Experiment gives CoAl (Pm-3m) a standard entropy of 54.4 J/(mol K) (cubic, 298 K).
Task: estimate the PBEsol result for B2 CoAl (Pm-3m).
Answer: coefficient of linear expansion at 300 K averaged over the three principal axes 9.194 ×10⁻⁶ K⁻¹, Grüneisen parameter at 300 K 1.677, heat capacity at constant pressure (300 K) 43.92 J/(mol K) and 298.15 K entropy 42.66 J/(mol K)

Experimentally, SiO2 (P3221) has a linear thermal expansion coefficient of 13.2 10⁻⁶/K (quartz, 293 to 573 K, mean linear), a linear thermal expansion coefficient of 13.3 10⁻⁶/K (quartz, in the basal plane, 273 to 373 K), a linear thermal expansion coefficient of 14 10⁻⁶/K (low quartz, along c, 273 to 833 K), a Grüneisen parameter of 0.703 (alpha-quartz, 298 K), a heat capacity of 45 J/(mol K) (quartz, 293 K, nominal value of certified reference material) and a standard entropy of 41.84 J/(mol K) (alpha quartz).
Task: estimate the PET-OMAD-S (machine-learned potential) result for low quartz (silicon(IV) oxide) (SiO2).
Answer: coefficient of linear expansion at 300 K averaged over the three principal axes 5.529 ×10⁻⁶ K⁻¹, basal-plane linear expansion coefficient α⊥ at 300 K 4.579 ×10⁻⁶ K⁻¹, linear thermal expansivity along c at 300 K 7.428 ×10⁻⁶ K⁻¹, Grüneisen parameter at 300 K 0.286, heat capacity at constant pressure (300 K) 45.69 J/(mol K) and 298.15 K entropy 44.46 J/(mol K)

Task: estimate the PET-OMAD-S (machine-learned potential) result for Mo₆IrPt (#200).
Answer: coefficient of linear expansion at 300 K averaged over the three principal axes 7.343 ×10⁻⁶ K⁻¹, Grüneisen parameter at 300 K 2.323, heat capacity at constant pressure (300 K) 192.32 J/(mol K) and 298.15 K entropy 275.44 J/(mol K)

Task: estimate the PBEsol result for Cu2Ga2SeS3 (C2).
Answer: coefficient of linear expansion at 300 K averaged over the three principal axes 7.512 ×10⁻⁶ K⁻¹, Grüneisen parameter at 300 K 0.944, heat capacity at constant pressure (300 K) 182.80 J/(mol K) and 298.15 K entropy 248.88 J/(mol K)

Task: estimate the PET-OMAD-S (machine-learned potential) result for Nb6PdAu (Pm-3).
Answer: coefficient of linear expansion at 300 K averaged over the three principal axes 8.466 ×10⁻⁶ K⁻¹, Grüneisen parameter at 300 K 1.935, heat capacity at constant pressure (300 K) 195.52 J/(mol K) and 298.15 K entropy 303.20 J/(mol K)

Q: What does PBEsol give for Sc2Pt2BiSb (P-4m2)?
A: The coefficient of linear expansion at 300 K averaged over the three principal axes is 9.025 ×10⁻⁶ K⁻¹, the Grüneisen parameter at 300 K is 1.750, the heat capacity at constant pressure (300 K) is 144.48 J/(mol K) and the 298.15 K entropy is 217.80 J/(mol K).

Task: estimate the PET-OMAD-S (machine-learned potential) result for Mo₆AlSn (#200).
Answer: coefficient of linear expansion at 300 K averaged over the three principal axes 6.138 ×10⁻⁶ K⁻¹, Grüneisen parameter at 300 K 1.711, heat capacity at constant pressure (300 K) 184.24 J/(mol K) and 298.15 K entropy 217.68 J/(mol K)

As measured, InN (P63mc) has a heat capacity of 38.64 J/(mol K) (297 K, differential scanning calorimetry). As measured, InN (hexagonal, P63mc) has a standard entropy of 43.5 J/(mol K) (298 K). As measured, InN (wurtzite, P63mc) has a linear thermal expansion coefficient of 3.8 10⁻⁶/K (298 K).
Task: estimate the PET-OMAD-S (machine-learned potential) result for rock-salt InN (Fm-3m).
Answer: coefficient of linear expansion at 300 K averaged over the three principal axes 12.74 ×10⁻⁶ K⁻¹, Grüneisen parameter at 300 K 2.338, heat capacity at constant pressure (300 K) 43.72 J/(mol K) and 298.15 K entropy 48.30 J/(mol K)

Q: What does PET-OMAD-S (machine-learned potential) give for Hf₃ZrH₈ (#139)?
A: The coefficient of linear expansion at 300 K averaged over the three principal axes is 6.721 ×10⁻⁶ K⁻¹, the Grüneisen parameter at 300 K is 1.600, the heat capacity at constant pressure (300 K) is 120.7 J/(mol K) and the 298.15 K entropy is 160.7 J/(mol K).

Task: estimate the r²SCAN result for fluorite-type AuIn₂.
Answer: coefficient of linear expansion at 300 K averaged over the three principal axes 19.48 ×10⁻⁶ K⁻¹, Grüneisen parameter at 300 K 2.254, heat capacity at constant pressure (300 K) 77.07 J/(mol K) and 298.15 K entropy 140.76 J/(mol K)

Q: What does PBEsol give for Ta₂AsP₃ (#1)?
A: The coefficient of linear expansion at 300 K averaged over the three principal axes is 5.529 ×10⁻⁶ K⁻¹, the Grüneisen parameter at 300 K is 1.223, the heat capacity at constant pressure (300 K) is 132.66 J/(mol K) and the 298.15 K entropy is 147.24 J/(mol K).

Q: What does PET-OMAD-S (machine-learned potential) give for B2 YZn (Pm-3m)?
A: The coefficient of linear expansion at 300 K averaged over the three principal axes is 13.26 ×10⁻⁶ K⁻¹, the Grüneisen parameter at 300 K is 1.275, the heat capacity at constant pressure (300 K) is 49.36 J/(mol K) and the 298.15 K entropy is 84.90 J/(mol K).

In the lab, Li (Im-3m) shows a linear thermal expansion coefficient of 46 10⁻⁶/K (298 K), a Grüneisen parameter of 0.81, a heat capacity of 24.8 J/(mol K) (298.15 K, evaluated compilation) and a standard entropy of 29.08 J/(mol K) (298 K).
Q: What does PBEsol give for hcp Li (P63/mmc)?
A: The coefficient of linear expansion at 300 K averaged over the three principal axes is 35.39 ×10⁻⁶ K⁻¹, the Grüneisen parameter at 300 K is 0.767, the heat capacity at constant pressure (300 K) is 23.45 J/(mol K) and the 298.15 K entropy is 26.85 J/(mol K).

In experiments on BaO (Fm-3m), the linear thermal expansion coefficient is 17.8 10⁻⁶/K (B1, 293 to 1148 K), the Grüneisen parameter is 1.598 (rock salt, 296 K), the heat capacity is 47.3 J/(mol K) (298.15 K, evaluated compilation) and the standard entropy is 70.2 J/(mol K) (298 K).
Q: What does PET-OMAD-S (machine-learned potential) give for B1 baria (BaO)?
A: The coefficient of linear expansion at 300 K averaged over the three principal axes is 17.89 ×10⁻⁶ K⁻¹, the Grüneisen parameter at 300 K is 2.072, the heat capacity at constant pressure (300 K) is 48.72 J/(mol K) and the 298.15 K entropy is 74.96 J/(mol K).

Task: estimate the PBEsol result for Sc₄NiPt₃Sb₄ (#215).
Answer: coefficient of linear expansion at 300 K averaged over the three principal axes 8.923 ×10⁻⁶ K⁻¹, Grüneisen parameter at 300 K 1.708, heat capacity at constant pressure (300 K) 286.0 J/(mol K) and 298.15 K entropy 400.9 J/(mol K)

Measurements on CaO (Fm-3m) find a linear thermal expansion coefficient of 13.6 10⁻⁶/K (293 to 1473 K), a Grüneisen parameter of 1.19 (lime, 298 K), a heat capacity of 42.8 J/(mol K) and a standard entropy of 39.75 J/(mol K).
Task: estimate the PET-OMAD-S (machine-learned potential) result for calcia (CaO).
Answer: coefficient of linear expansion at 300 K averaged over the three principal axes 12.03 ×10⁻⁶ K⁻¹, Grüneisen parameter at 300 K 1.527, heat capacity at constant pressure (300 K) 43.12 J/(mol K) and 298.15 K entropy 41.36 J/(mol K)

In experiments on CuGaSe2 (I-42d), the linear thermal expansion coefficient is 13 10⁻⁶/K (chalcopyrite, along a).
Q: What does PBEsol give for chalcopyrite CGSe (CuGaSe2)?
A: The coefficient of linear expansion at 300 K averaged over the three principal axes is 7.789 ×10⁻⁶ K⁻¹, the Grüneisen parameter at 300 K is 0.905, the heat capacity at constant pressure (300 K) is 95.00 J/(mol K) and the 298.15 K entropy is 144.84 J/(mol K).

Task: estimate the r²SCAN result for B4AsP3 (P-43m).
Answer: coefficient of linear expansion at 300 K averaged over the three principal axes 3.240 ×10⁻⁶ K⁻¹, Grüneisen parameter at 300 K 0.766, heat capacity at constant pressure (300 K) 121.36 J/(mol K) and 298.15 K entropy 87.20 J/(mol K)

In experiments on CaSnO3 (Pnma), the standard entropy is 83.7 J/(mol K) (298 K).
Task: estimate the r²SCAN result for calcium metastannate (CaSnO₃) (#63).
Answer: coefficient of linear expansion at 300 K averaged over the three principal axes 8.468 ×10⁻⁶ K⁻¹, Grüneisen parameter at 300 K 1.429, heat capacity at constant pressure (300 K) 98.70 J/(mol K) and 298.15 K entropy 93.30 J/(mol K)

Measurements on ZrN (Fm-3m) find a linear thermal expansion coefficient of 7.24 10⁻⁶/K (293 to 1373 K, porosity 4.4%), a heat capacity of 42 J/(mol K) (cubic) and a standard entropy of 38.9 J/(mol K) (cubic, 298 K).
Task: estimate the PET-OMAD-S (machine-learned potential) result for rock-salt ZrN (Fm-3m).
Answer: coefficient of linear expansion at 300 K averaged over the three principal axes 6.712 ×10⁻⁶ K⁻¹, Grüneisen parameter at 300 K 1.751, heat capacity at constant pressure (300 K) 39.56 J/(mol K) and 298.15 K entropy 38.16 J/(mol K)

Q: What does LDA give for CaSn₃Te₄ (#221)?
A: The coefficient of linear expansion at 300 K averaged over the three principal axes is 18.92 ×10⁻⁶ K⁻¹, the Grüneisen parameter at 300 K is 2.188, the heat capacity at constant pressure (300 K) is 203.12 J/(mol K) and the 298.15 K entropy is 382.16 J/(mol K).

When Mn (I-43m) is measured, the heat capacity is 26.3 J/(mol K) (298 K). When Mn (cubic (complex), I-43m) is measured, the linear thermal expansion coefficient is 22 10⁻⁶/K (298 K). When Mn (cubic) is measured, the Grüneisen parameter is 2.5 (293 K). When Mn (α, I-43m) is measured, the standard entropy is 31.8 J/(mol K).
Q: What does PET-OMAD-S (machine-learned potential) give for elemental manganese (Mn) (#225)?
A: The coefficient of linear expansion at 300 K averaged over the three principal axes is 13.01 ×10⁻⁶ K⁻¹, the Grüneisen parameter at 300 K is 2.914, the heat capacity at constant pressure (300 K) is 23.97 J/(mol K) and the 298.15 K entropy is 29.80 J/(mol K).

Q: What does PBEsol give for V5WN6 (P-62m)?
A: The coefficient of linear expansion at 300 K averaged over the three principal axes is 4.355 ×10⁻⁶ K⁻¹, the Grüneisen parameter at 300 K is 1.500, the heat capacity at constant pressure (300 K) is 201.5 J/(mol K) and the 298.15 K entropy is 135.8 J/(mol K).

As measured, AlAs (F-43m) has a linear thermal expansion coefficient of 5.2 10⁻⁶/K (300 K), a Grüneisen parameter of 0.66 (high-temperature value, thermal expansion), a heat capacity of 43.2 J/(mol K) (300 K, handbook value) and a standard entropy of 60.2 J/(mol K) (cubic, 298 K).
Q: What does PET-OMAD-S (machine-learned potential) give for aluminium arsenide (AlAs)?
A: The coefficient of linear expansion at 300 K averaged over the three principal axes is 3.876 ×10⁻⁶ K⁻¹, the Grüneisen parameter at 300 K is 0.489, the heat capacity at constant pressure (300 K) is 44.38 J/(mol K) and the 298.15 K entropy is 56.34 J/(mol K).